Calculations on amorphous Si-La-O-N (cation ratio Si:La = 92:8, N/(N+O) = 0.65) with r²SCAN+rVV10 (remark: a learned potential made the glass) yield a vibrational specific heat (harmonic, T = 500 K) of 0.826 J g⁻¹ K⁻¹ and a vibrational specific heat (harmonic, T = 600 K) of 0.883 J g⁻¹ K⁻¹.
Calculations on Pb2LiCuS2F2 [P-4m2, No. 115] (-1.2% (001) biaxial strain) with DFT-HSE06 yield an out-of-plane strain normal to (001) of 1.421 %.
With r²SCAN+U, we obtain for orthorhombic erbium chromite a formation energy of -3.27 eV atom⁻¹.
With BEEF-vdW, we obtain for GaAl2B2P5 [Imm2, No. 44] a computed Eg of 0.63 eV.
Calculations on BiCo2GaO5 [Cmcm, No. 63] with HSE06+D3 yield a largest atom-resolved magnetic moment of 2.58 μ_B, a saturation magnetization of 0.00 T and an energy of the lowest non-ferromagnetic order relative to the ferromagnetic state of -6 meV per magnetic atom.
With r²SCAN with HSE06 band edges, we obtain for a N-for-O substitution (N_O) in calcium ferrite-type magnesium aluminate (4c position, (x, y, z) = (0.3, 0.25, 0.83)) a transition level ε(+/0) measured from the VBM of 1.09 eV, a transition level ε(+/0) measured down from the CBM of 6.05 eV, a transition level ε(0/−) measured from the VBM of 2.14 eV and a transition level ε(0/−) measured down from the CBM of 4.99 eV.
With TPSS, we obtain for Sc4P3Se [Pm-3m] (on the lattice of Sc4As3Se) a computed Eg of 0.00 eV.
With r²SCAN+rVV10, we obtain for (H3O)Br·3H2O [P21, No. 4] an energy above the ground-state hull of 0.0 meV atom⁻¹, a cohesive energy of 3.42 eV atom⁻¹ and a mass per unit volume of 1.96 g/cm³.
Calculations on C16H15NO5S [P-1, No. 2] with r²SCAN+rVV10 yield an electron DOS mass mde of 14 m₀, an effective density of states in the conduction band at 300 K of 1.3e+21 cm⁻³, a gap to the next-higher conduction band of 0.03 eV, a hole eff. mass of 11 m₀, a hole DOS mass mdh of 9.3 m₀ and a valence-band effective DOS at 300 K of 7.1e+20 cm⁻³.
With DD-RSH-CAM with spin-orbit coupling, we obtain for Cs2SrTaO4F [Cmcm] a computed Eg of 7.93 eV.
Calculations on copper cadmium germanium sulfide [I-4, No. 82] (with the lattice vectors of Cu2ZnGeS4) with DFT-HSE06 yield a computed lowest direct bandgap of 1.970 eV. Experimentally, unstrained Cu2CdGeS4 (orthorhombic wurtzite-like, Pmn21) has a band gap of 2.05 eV (quoted from earlier experiment).
With DFT-r2SCAN, we obtain for strontium indate [Pnma, No. 62] a computed direct gap Eg^dir of 2.65 eV. In the lab, SrIn2O4 (Pnma) shows a band gap of 3.8 eV (orthorhombic, powder, UV-vis diffuse reflectance).
With DFT-r2SCAN, we obtain for GaGeO3 [P-31m] an a-axis lattice thermal conductivity at 300 K (r2SCAN, phonon BTE) of 43.47 W/mK, a lattice thermal cond. κ_latt ∥ b (T = 300 K, r2SCAN, Boltzmann eq.) of 43.47 W/mK, a lattice thermal conductivity along [001] at 300 K obtained by solving the BTE with r2SCAN force constants of 21.65 W/mK, a Λ50 at 300 K (phonon BTE, r2SCAN) of 261.6 nm, a directionally averaged lattice thermal conductivity κl at 300 K for a monoisotopic composition (Peierls–Boltzmann equation, r2SCAN) of 37.06 W/mK and a four-phonon scattering rate of heat-carrying phonons normalized to their total rate at 300 K (Boltzmann equation, r2SCAN functional) of 3.0 %.
With DFT-r2SCAN, we obtain for Ca3Ce2PuP6 [C2/m, No. 12] a largest local spin moment inside an integration sphere of 4.22 μ_B.
Calculations on V3W [Fm-3m, No. 225] with DFT-HSE06 yield a mean atomic volume of 13.7 A^3/atom.
With DFT-r2SCAN, we obtain for MgNi7Sb2 [I4/mmm, No. 139] a reflectivity at 450 nm of 54 %, a reflectivity at 550 nm of 62 %, a reflectivity at 633 nm of 68 % and a reflectivity at 650 nm of 68 %.
Calculations on beta-Zr2N2S with DFT-r2SCAN yield a vibrational free energy at 50 K of 65 meV atom⁻¹, a vibrational free energy at 100 K of 64 meV atom⁻¹, a vibrational free energy at 200 K of 56 meV atom⁻¹, a vibrational free energy at 298 K of 40 meV atom⁻¹, a vibrational free energy at 600 K of -45 meV atom⁻¹ and a vibrational free energy at 1000 K of -213 meV atom⁻¹.
Calculations on Ca8MgGa2 [Immm, No. 71] with DFT-r2SCAN yield a formation energy of -0.17 eV atom⁻¹.
Calculations on Ba3InTi2O9 [P-3m1, No. 164] with DFT-r2SCAN yield a magnetization M of 0.07 Bohr magnetons per atom.
Calculations on Sc2GaF9 [P-3m1, No. 164] (-3.6% [0001] uniaxial strain) with GLLB-SC yield an electron effective mass of 0.99 m₀.
With r²SCAN with HSE06 band edges, we obtain for a N-for-O substitution (N_O) in Mg6GeO8 [Fm-3m, No. 225] (Wyck. 24e, frac. coords [0.23, 0, 0]) a ZPL (e⁻ capture at q = 0) of 3.47 eV, a structural relaxation energy after a defect of charge 0 captures an electron of 1.35 eV, a ⟨ħω⟩ (e⁻ capture, initial q = 0) of 70 meV, a lower bound on the HR factor for electron capture at charge 0 of 19.2, a classical energy barrier to non-radiative electron capture by the defect in charge state 0 of 0.83 eV and a luminescence peak if a centre of charge 0 captures an electron radiatively of 2.12 eV.
With DFT-r2SCAN, we obtain for HfRhAl5 [P4/mmm, No. 123] a C_abs/V of a small sphere in water (400–700 nm) of 14 μm²/μm³ and a C_abs/V of a small sphere in water (700–1350 nm) of 6.5 μm²/μm³.
With r²SCAN + spin-orbit coupling, we obtain for FeSn2F11 [Ibam, No. 72] a MAE per unit volume of 0.0020 MJ/m³ and an E_MAE of 0.0023 meV per magnetic atom.
Calculations on an isolated sheet of boron monoselenide with MS-B86bl yield an electron affinity (EA) of 2.69 eV.